{"formula": "Ga1 Zn1 Zr4", "sg": "P4/mcc", "xc": "r²SCAN", "volume per atom [Å3/atom]": 20}
{"formula": "Ni4 Pd1 Ti1", "sg": "F-43m", "xc": "r²SCAN", "volume per atom [Å3/atom]": 12}
{"formula": "Au1 Ba2 Cl1 O2", "sg": "R-3m", "xc": "PBEsol", "volume per atom [Å3/atom]": 25}
{"formula": "cristobalite-like boron phosphate", "xc": "r²SCAN", "volume per atom [Å3/atom]": 11, "experiment": "volume 10.38 Å³/atom (diffraction)"}
{"formula": "As₂S₂.₈₃₃O₀.₁₆₇", "sg": "P2₁/c", "case": "chemically disordered alloy", "xc": "r²SCAN+rVV10", "volume per atom [Å3/atom]": 24}
{"formula": "Sr₃V₁.₂₅Ti₀.₇₅O₇", "sg": "I4/mmm", "case": "chemically disordered alloy", "xc": "r²SCAN+U", "volume per atom [Å3/atom]": 13}
{"formula": "iron phosphate (FePO₄)", "sg": "P6₃mc", "xc": "r²SCAN+U", "volume per atom [Å3/atom]": 20, "experiment": "FePO4 (P3121): volume 13.73 Å³/atom (diffraction)"}
{"formula": "Sr2MgAu4In3", "sg": "P-4m2", "xc": "r²SCAN", "volume per atom [Å3/atom]": 25}
{"formula": "MgPbSSe", "sg": "P-6m2", "xc": "HSE06", "volume per atom [Å3/atom]": 23}
{"formula": "Au1 Ga9 Hf1 Pt8 Ta8", "sg": "P31m", "xc": "r²SCAN", "volume per atom [Å3/atom]": 18}
{"formula": "Hf1 Pt4 Zn2 Zr1", "sg": "P4/mmm", "xc": "r²SCAN", "volume per atom [Å3/atom]": 16}
{"formula": "half-Heusler TiIrAs", "xc": "optB88-vdW", "volume per atom [Å3/atom]": 18}